{"compound": "AuCuSb₂O₂Se₂", "space_group": "P4̄m2", "method": "TM", "formation energy [eV atom⁻¹]": -0.59}
{"compound": "ZnAl2B2ON4", "space_group": "P21", "method": "r2SCAN meta-GGA", "formation energy [eV atom⁻¹]": -1.45}
{"compound": "Au₂O₃Se₃S", "space_group": "P1̄", "method": "r2SCAN+rVV10", "formation energy [eV atom⁻¹]": -0.45}
{"compound": "Zr₁₉C₁₆As₄", "space_group": "C2/m", "method": "r2SCAN meta-GGA", "formation energy [eV atom⁻¹]": -0.99}
{"compound": "CaGeO3 perovskite", "space_group": "Pnma", "method": "r2SCAN0", "formation energy [eV atom⁻¹]": -2.50, "experimental value": "CaGeO3 (P-1): formation enthalpy -1280 kJ/mol (298 K, thermochemical tables)"}
{"compound": "Hf-Zr-Ru compound HfZrRu₂", "space_group": "P4/mmm", "method": "r2SCAN meta-GGA", "formation energy [eV atom⁻¹]": -0.79}
{"compound": "Mg-Ir-In compound MgIr₂In", "space_group": "Fm3̄m", "method": "GGA-PBEsol", "formation energy [eV atom⁻¹]": -0.23}
{"compound": "Heusler Ru₂HfSn", "method": "r2SCAN+rVV10", "formation energy [eV atom⁻¹]": -0.71}
{"compound": "Pb₂HgS₃ (lead mercury sulfide)", "space_group": "C2/m", "method": "r2SCAN+SOC", "formation energy [eV atom⁻¹]": -0.42}
{"compound": "YTiC₂ (yttrium titanium carbide)", "space_group": "P6₃/mmc", "method": "r2SCAN meta-GGA", "formation energy [eV atom⁻¹]": -0.65}
{"compound": "delta-Er₂S₃", "space_group": "P2₁/m", "method": "GGA-PBEsol", "formation energy [eV atom⁻¹]": -2.13}
{"compound": "Ca₄SiS₂", "space_group": "Cmmm", "method": "r2SCAN meta-GGA", "formation energy [eV atom⁻¹]": -1.33}
{"compound": "BeZnSi₂Sb₃P", "space_group": "P1", "method": "SG4", "remark": "doubtful: it includes the strain energy of another functional's geometry", "formation energy [eV atom⁻¹]": 0.04}
{"compound": "YNiPtB₂C", "space_group": "Cmme", "system": "1:1 superlattice", "method": "r2SCAN+rVV10", "formation energy [eV atom⁻¹]": -0.66}
{"compound": "In-Ga compound InGa", "space_group": "P4/mmm", "method": "DFT-LDA", "formation energy [eV atom⁻¹]": 0.04}
{"compound": "Y₆SbSe₅", "space_group": "C2/m", "method": "r2SCAN+rVV10", "formation energy [eV atom⁻¹]": -1.94}